First-principles data

Task: estimate the HSE result for YSc4CuS8 (space group R3m).
Answer: calculated max. energy gap near EF 2.124 eV and calculated ε(lowest unoccupied) − ε(highest occupied) 2.124 eV

Task: estimate the r²SCAN result for tetragonal AlHfTaO6 (space group #102).
Answer: lowest ω_opt(Γ) (< 0 if imaginary) 55.59 cm^-1, average high-frequency dielectric constant 4.370, static refractive index n(0) averaged over directions 2.091 and birefringence (ne − no) 0.116

Q: What does r2SCAN shifted to the HSE06 gap give for tetragonal RaLaMgRuO6 (space group #82)?
A: The calculated absorption threshold measured from the band-gap energy is 0.21 eV, the photon energy hν at the 10 per micron onset of direct absorption is 2.91 eV, the absorption coefficient at 589 nm from direct transitions is 0.00 per μm and the ideal solar cell efficiency for a 0.5 μm thick absorber with direct absorption only is 8.3 %.

Q: What does r2SCAN+U give for monoclinic Ca4Ti4O11 (space group #6)?
A: The shear modulus μ is 71.6 GPa, the modulus of elasticity is 184 GPa, the Poisson's ratio (μ) is 0.28, the density is 3.88 g/cm^3, the incompressibility K is 142 GPa and the universal anisotropy is 0.25.

Q: What does r²SCAN give for Sc2MgAu4Sn (space group R-3m)?
A: The avg. Bader charge (Sc) is 1.65 e, the avg. Bader charge (Mg) is 1.62 e, the avg. Bader charge (Au) is -1.28 e and the avg. Bader charge (Sn) is 0.21 e.

Task: estimate the r2SCAN+SOC result for orthorhombic LiAlB14 (space group #74).
Answer: undoped Seebeck coefficient at 900 K -355 uV/K

Task: estimate the r²SCAN result for rhombohedral Ba2Zn15Ga2 (space group #166).
Answer: orbital-resolved DOS at EF for Ba 5d (eV⁻¹ per Ba atom) 0.43, orbital-resolved DOS at EF for Zn 3d (eV⁻¹ per Zn atom) 0.004, orbital-resolved DOS at EF for Ga 4s (eV⁻¹ per Ga atom) 0.019 and orbital-resolved DOS at EF for Ga 4p (eV⁻¹ per Ga atom) 0.17

Q: What does r²SCAN give for monoclinic BaFeN2 (space group #15)?
A: The phonon contribution to the Helmholtz free energy (T = 50 K) is 56 meV per atom, the phonon contribution to the Helmholtz free energy (T = 100 K) is 52 meV per atom, the phonon contribution to the Helmholtz free energy (T = 200 K) is 38 meV per atom, the phonon contribution to the Helmholtz free energy (T = 298 K) is 15 meV per atom, the phonon contribution to the Helmholtz free energy (T = 600 K) is -93 meV per atom and the phonon contribution to the Helmholtz free energy (T = 1000 K) is -292 meV per atom.

In experiments on Gd2In (P63/mmc), the volume is 28.57 Å³/atom (diffraction).
Q: What does HSE give for hexagonal Gd2In (space group #194)?
A: The mean atomic volume is 29.2 Å3/atom.

Q: What does r²SCAN give for tetragonal NiIr3Ga4 (space group #139)?
A: The number of electrons in occupied 3d states per Ni atom is 8.9, the DOS-weighted average of E − EF over occupied Ni 3d states is -2.04 eV, the number of electrons in occupied 5d states per Ir atom is 8.1, the DOS-weighted average of E − EF over occupied Ir 5d states is -3.21 eV, the number of electrons in occupied 4s states per Ga atom is 1.0 and the DOS-weighted average of E − EF over occupied Ga 4s states is -8.25 eV.

Q: What does r²SCAN give for Sr2SnO4 (space group Cmce)?
A: The ΔHf is -2.64 eV atom⁻¹.

Q: What does r2SCAN+rVV10 give for trigonal CsKRhCl6 (space group #149)?
A: The nearest-neighbour bond length d(Rh–Cl) is 2.33 Å, the nearest-neighbour bond length d(K–Cl) is 3.09 Å and the nearest-neighbour bond length d(Cs–Cl) is 3.40 Å.

Task: estimate the r²SCAN result for cubic Ti6AuGa (space group #200).
Answer: elastic constant C11 244 GPa, elastic constant C12 74.2 GPa and elastic constant C44 68.1 GPa

Task: estimate the r2SCAN+rVV10 result for the (210) surface of CuAu-ordered Ga2SbAs (space group P-4m2).
Answer: surface energy γ 0.82 J m⁻²

Task: estimate the r²SCAN result for AgAuCr2Se4 (space group P-6m2).
Answer: calculated smallest direct gap 1.38 eV and calculated SOC-corrected band gap 0.57 eV

Task: estimate the r²SCAN result for hexagonal MgAl5 (space group #187).
Answer: energy width ΔE of the hyperbolic window 0.00 eV and average interband ε₂ between 800 and 2500 nm 103